Calculated properties

cubic Ag3TaS4 in No. 215 was studied in DFT-HSE06, where its computed bandgap equals 1.69 eV.
Within SCAN, tetragonal rubidium azide (RbN3) in No. 123 is found to have a computed bandgap of 4.26 eV.
monoclinic CuScS2 in No. 12 was studied in DD-r²SCANH with spin-orbit coupling, where its computed bandgap equals 1.91 eV. When CuScS2 (P3m1) is measured, the band gap is 2.05 eV (powder, diffuse reflection spectroscopy).
Pb2P2O7 in P-1 was studied in DFT-HSE06, where its computed bandgap equals 5.09 eV.
Within DFT-HSE06, triclinic (C4H6O4)(CH4ON2) in No. 2 is found to have a computed bandgap of 4.78 eV.
monoclinic CsAlTe2 in No. 15 was studied in LDA (VWN), where its computed bandgap equals 1.89 eV.
Within RPBE, karrooite (magnesium dititanate) is found to have a computed bandgap of 2.80 eV. In experiments on MgTi2O5 (Cmcm), the band gap is 3.6 eV (298 K).
Within DFT-PBEsol, tetragonal Y6Al2CN in No. 123 is found to have a computed bandgap of 0.00 eV.